As measured, Na3AlP2 (Ibam) has a density of 1.94 g/cm³ (orthorhombic, X-ray density). Calculations on Na3AlP2 (Ibam) with DFT-r2SCAN yield a density of 1.96 g/cm³, an energy above competing phases of -67 meV/atom and a cohesive energy of 2.92 eV/atom.
Calculations on SrLaNi3As3O (P4/nmm, no. 129) with DFT-PBEsol yield a ratio of the middle to the lowest plasma frequency of 11.4.
With DFT-r2SCAN, we obtain for K4MnO4I (P3m1, no. 156) a theoretical least direct gap of 2.16 eV.
In experiments on InN (P63mc), the C44 is 55 GPa (film, grazing-incidence inelastic x-ray scattering). In experiments on InN (P63mc) at ambient pressure, the Debye temperature is 660 K (calorimetric, fit over narrow temperature range, heat capacity Debye fit). With DFT-PBEsol, we obtain for wurtzite InN (P63mc) (at 15 GPa) an elastic constant C44 of 41.59 GPa, a Poisson's ratio (Hill average) of 0.395, a longitudinal speed of sound in a polycrystal of 5.870 km/s, a transverse speed of sound in a polycrystal of 2.448 km/s and an elastic Debye temperature of 341.5 K.